CuGeSiP3 (Cm)
functional: HSE
remark: doubtful
theoretical minimum vertical band gap: 0.420 eV

Ti3ZrS8 (R-3m)
functional: r2SCAN0
theoretical minimum vertical band gap: 1.638 eV

α-AgGaO2 (R-3m), +6.75% shear strain between [1-100] and [11-20]
functional: WC
theoretical minimum vertical band gap: 1.592 eV
expt.: unstrained AgGaO2 (β, Pna21): band gap 2.1 eV

Li3AgCl4 (R3m), +2% biaxial strain in the (0001) plane, other dimensions held
functional: r²SCAN
theoretical minimum vertical band gap: 3.164 eV

Au2InAlS2Se2 (C2)
functional: LDA
theoretical minimum vertical band gap: 1.683 eV

Al2CS (P-4m2)
functional: GGA-PBEsol
theoretical minimum vertical band gap: 1.327 eV

RbZn4As3 (P4/mmm), +1% biaxial strain in the (001) plane
functional: HSE
theoretical minimum vertical band gap: 0.449 eV
expt.: unstrained RbZn4As3 (P4/mmm): band gap 0.58 eV (polycrystal, Arrhenius fit of intrinsic resistivity above 595 K)

Be3Hg2ZnS6 (P3m1), -2.4% biaxial strain in the (0001) plane
functional: r2SCAN+D4+SOC
theoretical minimum vertical band gap: 0.319 eV